Calculated properties

1. trigonal FeOF (P31m): r²SCAN+U formation energy with respect to competing phases 50 meV per atom
2. monoclinic CdVF4 (P2/c): r2SCAN volumetric mass density 4.90 g/cm³, formation energy with respect to competing phases 80 meV per atom, energy of cohesion 4.28 eV per atom
3. hexagonal La2AgHg3 (P6/mmm): r2SCAN magnetic moment 0.03 μB per atom
4. rhombohedral MgGeN2 (R-3m): PBEsol atomic volume 9.5 Å³/atom
5. monoclinic AgAsS2 (C2/c): r²SCAN+rVV10 atomic volume 20.1 Å³/atom [experiment: AgAsS2 (R-3): volume 21.44 Å³/atom (diffraction)]
6. wurtzite SiGe (P63mc), -2.4% biaxial strain in the (0001) plane: GLLB-SC harmonic average of the effective mass of holes over crystal directions 0.207 m₀
7. Ti2PbCBi2 (P63/mmc): r2SCAN G 20 GPa, Young's modulus 55 GPa
8. cubic Cs2NaAcCl6 (Fm-3m): G0W0 with spin-orbit coupling calculated energy gap 8.14 eV